Computed values

crystal & space group & system & observed & functional & remark & result \\
\hline
tetragonal lead(IV) fluoride & I4/mmm & - & volume 14.48 Å³/atom (diffraction) & optB86b-vdW & - & volume 15.0 Å³/atom \\
GdCBr & C2/m & - & - & r²SCAN+rVV10 & - & energy of formation -1.27 eV/atom \\
tetrataenite (NiFe) & - & +1.6% strain along [001], no Poisson relaxation & - & EAM (force field) & - & lowest optical phonon at the zone centre (negative if imaginary) 188.2 cm⁻¹ \\
hexagonal ZrTaCu₂ & P6̄m2 & - & - & r²SCAN & - & density of states within about 0.2 eV of the Fermi level 0.573 states/eV per atom; Drude plasma energy (mean over directions) 4.156 eV; Drude plasma energy (in the basal plane) 4.381 eV; Drude plasma energy (along c) 3.664 eV; resistivity times mean free path, ρλ (mean over directions) 15.51 10⁻¹⁶ Ω m²; resistivity times mean free path, ρλ (in the basal plane) 13.84 10⁻¹⁶ Ω m² \\
cubic Li₂PtIn & F4̄3m & - & - & PET-OMAD-S (machine-learned potential) & - & bulk modulus 78 GPa \\
NaGeIO6 & P312 & - & - & r²SCAN, static, by perturbation theory & - & largest static d for like polarisations 1.28 pm/V; powder-averaged static d 0.88 pm/V \\
tetragonal K₂Cd₂SnAs & P4mm & - & - & GGA-PBEsol & - & phonon-limited resistivity at 300 K 29.5 μΩ cm \\
hexagonal CaCuZn₃Al & P6̄m2 & - & - & r²SCAN & - & phonon-limited resistivity at 300 K along the best direction in r2SCAN 11.15 μΩ cm; ratio of the highest to the lowest resistivity by direction in r2SCAN 1.65; phonon-limited resistivity at 77 K by Ziman's formula in r2SCAN 2.75 μΩ cm; rise of the phonon-limited resistivity with temperature at 300 K in r2SCAN 0.356 % per K; Drude lifetime of the electrons at 300 K in r2SCAN 9.7 fs; plasma energy in r2SCAN 5.76 eV \\
trigonal CaAl₂Ge₂ & P3̄m1 & - & - & GGA-PBEsol & - & phonon-limited resistivity at 300 K along the best direction 44.99 μΩ cm; ratio of the highest to the lowest resistivity by direction 1.93; phonon-limited resistivity at 77 K by Ziman's formula 8.31 μΩ cm; rise of the phonon-limited resistivity with temperature at 300 K 0.37 % per K; Drude lifetime of the electrons at 300 K 21.8 fs; plasma energy in PBEsol 2.05 eV \\
tetragonal samarium(III) oxyiodide & P4/nmm & - & - & GGA-PBE & - & energy of formation -2.69 eV/atom \\
tetragonal W₂Al₃ & I4/mmm & - & - & r²SCAN & - & lowest optical phonon at the zone centre (negative if imaginary) 112.2 cm⁻¹ \\
triclinic BaZnAlI₇ & P1 & - & - & r²SCAN+rVV10 & - & density 4.33 g/cm³; energy above competing phases 44 meV/atom \\
rhombohedral KNbO3 & R3m & - & KNbO3 (Amm2): bulk modulus 142 GPa (high-pressure X-ray diffraction) & GGA-PBEsol & - & bulk modulus 135 GPa \\
ellisite (Tl₃AsS₃) & R3m & - & density 7.04 g/cm³ (ellisite, X-ray density, X-ray diffraction) & GGA-PBE & - & density 6.36 g/cm³; energy above competing phases 11 meV/atom; cohesive energy 2.91 eV/atom \\
orthorhombic CaMg₂Cd & Cmcm & - & - & r²SCAN & - & calculated band gap 0.00 eV \\
2H delafossite copper(I) gallium oxide & - & biaxially strained by +1.6% in the (0001) plane & unstrained CuGaO2 (Pna21): band gap 1.47 eV (powder, diffuse reflectance absorption edge) & AM05 & - & calculated smallest direct gap 1.478 eV \\
tetragonal Ti₄CrBeTe₂ & I4/mcm & - & - & r²SCAN & - & density 6.34 g/cm³; energy above competing phases 135 meV/atom; cohesive energy 4.17 eV/atom; states at Fermi level 0.66 per eV per atom \\
cubic MgRh₂O₄ & Fd3̄m & fixed MgAl₂O₄ cell & - & GGA-PBE & doubtful & hole mass (harmonic mean over directions) 3.613 m_e \\
orthorhombic RbVSe₂ & Fddd & - & - & GGA-PBEsol & - & density 4.19 g/cm³; states at Fermi level 0.64 per eV per atom \\
triclinic titanous chloride & P1̄ & - & - & r²SCAN+U+rVV10 & - & largest atomic moment 0.82 μB; magnetisation 0.00 T; lead of parallel spins over the best other order -3.8 meV per magnetic atom \\
elpasolite Cs₂NaLaF₆ & - & - & - & HSE & - & calculated least direct gap 8.97 eV \\
cubic NaLi₂Sb & Fm3̄m & - & - & G₀W₀@r²SCAN (with r²SCAN's spin-orbit coupling added) & - & calculated least direct gap by G0W0 with spin-orbit coupling 2.80 eV; calculated excess of the least direct gap over the band gap by G0W0 with spin-orbit coupling 1.18 eV \\
tetragonal CaIrSi₃ & I4mm & - & - & GGA-PBEsol & - & volume 17.1 Å³/atom \\
orthorhombic bromine mononitrate & P2₁2₁2₁ & - & - & r²SCAN+D4 & - & net moment 0.00 μB/atom \\
CaPt2Si2 & P4/nmm & - & - & r²SCAN & - & density 9.30 g/cm³; cohesive energy 5.57 eV/atom; states at Fermi level 0.41 per eV per atom \\
cubic sodium tetrathiophosphate & - & - & density 2.2 g/cm³ (cubic, approximate value) & r²SCAN+rVV10 & - & density 2.29 g/cm³; energy above competing phases 6 meV/atom; cohesive energy 3.46 eV/atom \\
trigonal Zr₃Te₄I₄ & P3m1 & - & - & r²SCAN+D4 & - & volume 35.8 Å³/atom \\
trigonal ordered Hg₀.₅Mg₀.₂₅Zn₀.₂₅S & P3m1 & (1+1) SL & - & HSE06@PBE & - & calculated band gap 1.59 eV \\
hexagonal stannous selenide & P6₃/mmc & - & SnSe (orthorhombic distorted rock salt): band gap 0.9 eV (300 K, indirect) & r²SCAN+rVV10 & - & calculated band gap 0.00 eV \\
K2Se5 & Cmcm & - & - & r²SCAN+rVV10 & - & static permittivity 23.2 \\
monoclinic AgAuP₃ & C2/m & - & - & r²SCAN & - & density 6.76 g/cm³; energy above competing phases 0 meV/atom; cohesive energy 3.40 eV/atom \\
Si: the Si(001) surface with 2 B and 4 H added, structure b34639 & - & - & - & PBEsol & - & energy from the start -3.99 eV \\